DFT results

TaMoN2 (Pmn21) by DFT (PBEsol) → volume per atom 12.2 Å³ per atom
CuInMo2O8 (C2/c) by DFT (r2SCAN) → volume per atom 11.4 Å³ per atom; vs experiment: volume 11.46 Å³/atom (diffraction)
Sr4SeTe3 (Cmmm) by DFT (PBEsol) → volume per atom 34.5 Å³ per atom
TiAg3 (P63/mmc), (0001) plane strained biaxially by -2% by r²SCAN-L (remark: doubtful) → volume per atom 17.2 Å³ per atom
Hf2Ti2In (Pmmm), (001) plane strained biaxially by +2% by PET-OMAD-S (machine-learned potential) → volume per atom 20.0 Å³ per atom
Pb2AlGaSn2H2 (P3m1) by MACE-MPA-0 (machine-learned potential) → volume per atom 21.8 Å³ per atom
PtTi2Te4 (P21/m) by r²SCAN+rVV10 → volume per atom 25.0 Å³ per atom
W3MoSe2S6 (P-6m2) by r²SCAN+rVV10 → volume per atom 18.7 Å³ per atom
CsNaZn2AsP (P4mm), (1+1) SL by DFT (r2SCAN) → volume per atom 25.3 Å³ per atom
Rb2KGaAs2 (Ibam) by r²SCAN+rVV10 → volume per atom 32.2 Å³ per atom
rhombohedral elemental antimony by r²SCAN0 → volume per atom 31.5 Å³ per atom; vs experiment: volume 29.99 Å³/atom (78 K, diffraction)
Ti3Rh4In (R-3m) by DFT (r2SCAN) → volume per atom 15.4 Å³ per atom
HgAl2O4 (P-42m) by DFT (r2SCAN) → volume per atom 13.5 Å³ per atom
CaYAgIn (F-43m) by DFT (PBEsol) → volume per atom 24.9 Å³ per atom
Zn2Al2S5 (C2) by DFT (r2SCAN) → volume per atom 20.6 Å³ per atom
NbGe5 (P-1) by DFT (r2SCAN) → volume per atom 19.9 Å³ per atom